Simulation summary

With r²SCAN+rVV10, we obtain for monoclinic TlAgScCl6 (space group C2) a Néel temperature of 23 K, a T_MF of 40 K, a θ_CW of -19 K and a magnon bandwidth W of 26 meV.
With DFT (r2SCAN), we obtain for tetragonal Ba3In2O5F2 (space group I4/mmm) a calculated minimum direct band gap of 3.35 eV.
Calculations on cubic K2HfF6 (space group Fm-3m) with DFT (r2SCAN) yield an EFG V_zz (K) of 0.00 ×10²¹ V/m², an EFG V_zz (Hf) of 0.00 ×10²¹ V/m², an EFG V_zz (F) of 0.59 ×10²¹ V/m² and a F-site field-gradient asymmetry parameter of 0.00.
With DFT (r2SCAN), we obtain for rhombohedral AgInSe2 (space group R-3m) (remark: without LO-TO splitting) an ω_max(Γ) of 175 cm^-1. Experiment gives AgInSe2 (I-42d) a highest zone-centre phonon of 219 cm⁻¹ (single crystal, polarised far-infrared reflectivity at room temperature).
With HSE06+SOC, we obtain for electron transport in tetragonal K2HgO2 (space group I4/mmm) a S (900 K, doping 1e+18 cm⁻³) of -729 μV/K, a S (900 K, doping 1e+19 cm⁻³) of -530 μV/K, a S (900 K, doping 1e+20 cm⁻³) of -332 μV/K and a S (900 K, doping 1e+21 cm⁻³) of -137 μV/K.
With DFT (r2SCAN), we obtain for tetragonal ScPt12Sn3 (space group P4/mmm) a bare Drude plasma energy of 2.22 eV, a lowest unscreened intraband plasma energy over electric-field directions of 1.75 eV, a lowest bulk plasmon energy of 19.86 eV, a solar absorptance at zero transmittance of 41 %, a visible light transmittance of a 10 nm film of 10 % and a spectral width of the hyperbolic regime of 0.00 eV.
With PET-OMAD-S+D3(BJ) (machine-learned potential), we obtain for rhombohedral ordered Mg0.5Hg0.5O (space group R-3m) an elastic tensor component C11 of 162.0 GPa, an elastic tensor component C12 of 58.26 GPa, an elastic tensor component C13 of 59.60 GPa, an elastic tensor component C33 of 433.4 GPa and an elastic tensor component C44 of -3.36 GPa.
With DFT (r2SCAN), we obtain for monoclinic Ca5Ag4 (space group C2/m) a ρλ figure of merit along the worst transport axis of 22.3 ×10⁻¹⁶ Ω m².
Calculations on monoclinic Co2NiSn3 (space group C2/m) (cell parameters taken from Co2NiAl3) with PET-OMat-S (machine-learned potential) yield a lowest optical phonon frequency at Γ (imaginary shown as negative) of 95.99 cm^-1.
Calculations on monoclinic RbMnW2O8 (space group C2/m) with r²SCAN+U yield a mean atomic spin moment of manganese including its induced spin density of 4 μ_B.
With DFT (r2SCAN), we obtain for orthorhombic HfPtGa2 (space group Cmcm) an E_form of -0.77 eV/atom.
Calculations on Cr3P (space group I-4) with DFT (r2SCAN) yield a calculated VBM–CBM gap of 0.00 eV.
With DFT (r2SCAN), we obtain for the (20-21) surface of PdHg (space group P63/mmc) a surface formation energy of 0.77 J m-2.
Calculations on orthorhombic SrV2O5 (space group Pmmn) with r²SCAN+U yield an elastic constant C11 of 186 GPa, an elastic constant C12 of 98.8 GPa, an elastic constant C13 of 48.2 GPa, an elastic constant C22 of 157 GPa, an elastic constant C23 of 40.0 GPa and an elastic constant C33 of 57.9 GPa.
Calculations on the Pb2O3 (10-1)/rhombohedral CuAlO2 (01-12) heterojunction with r²SCAN+rVV10 with HSE06 band edges yield a valence band step from CuAlO2 to Pb2O3 of -0.71 eV and a conduction band step from CuAlO2 to Pb2O3 of -2.22 eV.
With r²SCAN+rVV10, we obtain for monoclinic TeSe2 (space group C2) (T/K = 600) a median speed of the phonons responsible for heat conduction along the easiest heat-flow direction of 1.6 km/s and a median phonon scattering time for heat-carrying modes in the direction of best heat conduction of 5.0 ps.
With DFT (r2SCAN), we obtain for Chevrel-phase TlMo6S8 an ε′(633 nm) of 17 and an imaginary dielectric function ε_2(633 nm) of 8.5.
With GFN1-xTB (tight binding), we obtain for Ga2Al2As3Sb (space group R3m) (remark: without LO-TO splitting) an ω_max(Γ) of 390 cm^-1.
Calculations on monoclinic AgZnInTe3 (space group Cm) with r²SCAN and r²SCAN+rVV10 yield a highest polar LO phonon frequency of 200 cm^-1.
Calculations on tetragonal ScZrMoO6 (space group P42nm) with r²SCAN+U and HSE06 yield an elastic constant C11 of 270 GPa, an elastic constant C12 of 184 GPa, an elastic constant C13 of 155 GPa, an elastic constant C33 of 388 GPa, an elastic constant C44 of 95.8 GPa and an elastic constant C66 of 193 GPa.
Calculations on hexagonal Sr5As3H (space group P63/mcm) with r²SCAN+rVV10 and r²SCAN yield an average longitudinal optical (LO) phonon energy of 22 meV.
Calculations on tetragonal Sr2RhPdN (space group P4/mmm) with DFT (r2SCAN) yield an orbital-resolved DOS at E_F for Sr 4d (eV⁻¹ per Sr atom) of 0.29, an orbital-resolved DOS at E_F for Rh 4d (eV⁻¹ per Rh atom) of 0.52, an orbital-resolved DOS at E_F for Pd 4d (eV⁻¹ per Pd atom) of 0.18 and an orbital-resolved DOS at E_F for N 2p (eV⁻¹ per N atom) of 0.25.
Calculations on V6O13 (space group C2/m) with r²SCAN+D4 yield a cell volume per atom of 11.3 A^3/atom. In the lab, it shows a volume of 11.49 Å³/atom (diffraction).
With r²SCAN+U, we obtain for tetragonal GeVO4 (space group I41md) (T/K = 300) a phonon thermal conductivity in the a direction inside one 100 nm grain of 9.9 W/m·K, an intragrain lattice thermal conductivity along b for a grain size of 100 nm of 9.9 W/m·K and a c-axis κ_ph within one 100 nm crystallite of 14 W/m·K.
With DFT (r2SCAN), we obtain for tetragonal Ir3Pt (space group P4/mmm) an interband imaginary permittivity ε″ at 3 eV of 16 and an interband imaginary permittivity ε″ at 5 eV of 5.9.
Calculations on monoclinic Cs2GeSe4 (space group C2/m) with r²SCAN+rVV10 (remark: without LO-TO splitting) yield an ω_max(Γ) of 330 cm^-1.
With B1WC, we obtain for tetragonal SnGeSi (space group I-4m2) a calculated max. energy gap near E_F of 0.885 eV and a calculated energy gap between occupied and unoccupied states of 0.885 eV.
Calculations on tetragonal YbMn2Ge2 (space group I4/mmm) with DFT (r2SCAN) yield a λ at the reflectance dip of 410 nm and a R at the reflectance dip of 42 %.
Calculations on fluorite EuF2 with optB86b-vdW yield a calculated VBM–CBM gap of 0.00 eV.
Calculations on orthorhombic ordered HgTe0.25S0.75 (space group Pmn21) with hybrid DFT (HSE06) yield a calculated VBM–CBM gap of 0.28 eV.
Calculations on H at an interstitial site in trigonal SrCu2GeS4 (space group P3221) with hybrid DFT (HSE06) yield a (1+/1-) charge transition level above the VBM of 0.93 eV and a (1+/1-) charge transition level below the CBM of 1.46 eV.
With r²SCAN+SOC, we obtain for rhombohedral InNbO3 (space group R-3) (remark: The undoped crystal's own electrons and holes change the coefficient by 10 μV/K or more up to 10¹⁸ per cm³ at 900 K, and the second set's often at heavier doping and lower temperature too. Those values hang on the gap, and on giving electrons and holes the same relaxation time. r2SCAN usually makes a gap too narrow. HSE06 gives these bands a gap of 1.53 eV) an undoped Seebeck coefficient α at 600 K (scattering rate ∝ DOS) of 885 μV/K and an undoped Seebeck coefficient α at 900 K (scattering rate ∝ DOS) of 589 μV/K.